compound; space group; functional; remark; mean atomic volume [Å³ per atom]; experiment
C14H18N6; P-1; r2SCAN+rVV10; -; 8.0; volume = 8.11 Å³/atom (294 K, diffraction)
MgTiIrCu; F-43m; r²SCAN; -; 14.6; -
Hg2CdMgS4; Pm, No. 6; MACE-MPA-0 (machine-learned potential); -; 25.9; -
Ga3Mg; I4/mmm, No. 139; LDA; -; 17.2; -
orthorhombic cesium lead bromide; Pnma, No. 62; r²SCAN; -; 38.5; volume = 39.66 Å³/atom (293 K, diffraction)
Al2Pt3NiY2; P3m1, No. 156; r²SCAN; -; 18.2; -
cadmium silicon phosphide chalcopyrite; -; r²SCAN; -; 21.2; -
C6Cl8O4; P-1, No. 2; SevenNet-0+D3(BJ) (machine-learned potential); doubtful: it relaxed to a cell whose proportions differ from the given one's by over 8%; 20.1; -
YCdRbBr3Cl3; P1, No. 1; r2SCAN0; -; 35.0; -
LuLa3Se4F4; Imm2, No. 44; PET-MAD-S 1.6 (machine-learned potential); -; 25.1; -
NiAlPt; P3m1, No. 156; r²SCAN; -; 13.3; -
In3Rh2Sb; Fmm2, No. 42; r²SCAN; -; 19.9; -